Calculated properties

When B2Y (P6/mmm) is measured, a = 3.304, c = 3.843 Å (polycrystal, X-ray diffraction) and the density is 5.05 g/cm³ (AlB2 type, calculated from lattice parameters). With DFT-PBEsol, we obtain for AlB2-type B2Y a lattice constant a of 3.273 Å, a lattice constant c of 3.823 Å, a density of 5.173 g/cm³ and a mean distance to the nearest neighbour of 2.156 Å.

With DFT-PBEsol, we obtain for InAlPAs in Pmm2 a lattice constant a of 4.065 Å, a lattice constant b of 4.092 Å, a lattice constant c of 5.769 Å, a density of 4.286 g/cm³, a mean distance to the nearest neighbour of 2.450 Å and a shortest distance from Al to its first shell of neighbours of 2.399 Å.